Measured properties

[measured] RbVSO6 (P212121, 36 atoms per cell, powder, neutron and X-ray diffraction): cell volume V = 536.8 Å³, or 14.91 Å³ per atom
[measured] Dy (hcp, P63/mmc, 2 atoms per cell): cell volume V = 63.04 Å³, or 31.52 Å³ per atom
[measured] V (Im-3m, 2 atoms per cell, 293 K): cell volume V = 28.07 Å³, or 14.03 Å³ per atom
[measured] LaCo5 (P6/mmm, Z = 1): cell volume V = 89.51 Å³, or 14.92 Å³ per atom